We ran r²SCAN on Sr2LaFe3O9 (P-3m1, No. 164) (ε_biax = -1% in the (0001) plane) and found that its volume is 11 Å³/atom.

We ran r2SCAN+rVV10 on Ba3MnPuS6 (R-3c, No. 167) and found that its volume is 26 Å³/atom.

We ran r2SCAN+D4 on Cd4Zn2Se3STe2 (C2, No. 5) and found that its volume is 28 Å³/atom.

When YbCuAs2 (P4/nmm) is calculated with r²SCAN, the volume is 18 Å³/atom. Measurements on it find a volume of 17.98 Å³/atom (diffraction).

When GaBP2 (R3m, No. 160) (ε_[1-100] = +1.5%, uniaxial) is calculated with PET-MAD-S 1.6+D3(BJ) (machine-learned potential), the volume is 16 Å³/atom.

We ran GGA-PBEsol on ordered Si0.75Ge0.25O2 (P21212, No. 18) and found that its volume is 15 Å³/atom.

When ScTaB4 (Immm, No. 71) is calculated with HSE, the volume is 9 Å³/atom.

We ran r2SCAN+rVV10 on γ-Ca2SiO4 (Pnma) and found that its volume is 14 Å³/atom. Experimentally, Ca2SiO4 (Pnma) has a volume of 14.02 Å³/atom (diffraction).

We ran r²SCAN on Ga6N2P2BiSb (P1, No. 1) and found that its volume is 19 Å³/atom.

We ran r2SCAN+U on Na2Ni(PO4)F (P21/c, No. 14) and found that its volume is 11 Å³/atom. In experiments on Na2Ni(PO4)F (P21/c), the volume is 11.46 Å³/atom (293 K, diffraction).

When La3Y2Si5 (Cmcm) is calculated with r²SCAN, the volume is 24 Å³/atom.

We ran DFT-LDA on Al5P2AsN2 (I-4m2, No. 119) and found that its volume is 16 Å³/atom.